{"formula": "orthorhombic Cl3 F10 K3 Sn5", "sg": "No. 63", "xc": "r²SCAN+rVV10", "atomic volume [Å^3/atom]": 19.6, "observed": "volume = 20.22 Å³/atom (173 K, diffraction)"}
{"formula": "monoclinic As3 B1 Ga2 In1 P1", "sg": "No. 8", "xc": "DFT-r2SCAN", "atomic volume [Å^3/atom]": 21.0}
{"formula": "cubic Mn3 Pt1", "sg": "No. 223", "xc": "PET-OMat-S (machine-learned potential)", "remark": "not the ground state", "atomic volume [Å^3/atom]": 13.6, "observed": "Mn3 Pt1 (Pm-3m): volume = 14.08 Å³/atom (diffraction)"}
{"formula": "Y3GaInN5", "sg": "Imm2", "xc": "DFT-r2SCAN", "atomic volume [Å^3/atom]": 13.4}
{"formula": "tetragonal Al1 Cd2 Cu1 S4", "sg": "No. 82", "xc": "DFT-r2SCAN", "atomic volume [Å^3/atom]": 21.6}
{"formula": "Yb3SiO", "sg": "Pnma", "xc": "DFT-r2SCAN", "atomic volume [Å^3/atom]": 20.1, "observed": "volume = 21.21 Å³/atom (diffraction)"}
{"formula": "orthorhombic Al1 Bi2 Ga1", "sg": "No. 25", "xc": "PET-OMAD-S (machine-learned potential)", "atomic volume [Å^3/atom]": 31.9}
{"formula": "cubic Ag1 Pt1", "sg": "No. 221", "xc": "WC", "atomic volume [Å^3/atom]": 16.0}
{"formula": "cubic Cu5 Nb1", "sg": "No. 216", "case": "pressure: 6 GPa", "xc": "DFT-r2SCAN", "atomic volume [Å^3/atom]": 12.2}
{"formula": "tetragonal Hf2 Pt2 Ru4 Zr3", "sg": "No. 139", "xc": "DFT-r2SCAN", "atomic volume [Å^3/atom]": 17.3}
{"formula": "Zr4Ta", "sg": "P-1", "xc": "DFT-HSE06", "remark": "doubtful: it relaxed to a cell whose proportions differ from the given one's by over 8%", "atomic volume [Å^3/atom]": 22.2}
{"formula": "tetragonal Mg1 Si2 Sr1 Zn1", "sg": "No. 131", "xc": "DFT-r2SCAN", "atomic volume [Å^3/atom]": 20.7}
{"formula": "orthorhombic Mo2 S5", "sg": "No. 63", "xc": "r²SCAN+rVV10", "atomic volume [Å^3/atom]": 20.8}
{"formula": "Na2TiN2", "sg": "Ibam", "xc": "DFT-r2SCAN", "atomic volume [Å^3/atom]": 14.6}
{"formula": "trigonal Cr6 O1", "sg": "No. 162", "xc": "DFT-PBEsol", "atomic volume [Å^3/atom]": 10.6}
{"formula": "trigonal N2 Ta1 Ti1", "sg": "No. 150", "xc": "DFT-HSE06", "atomic volume [Å^3/atom]": 10.8}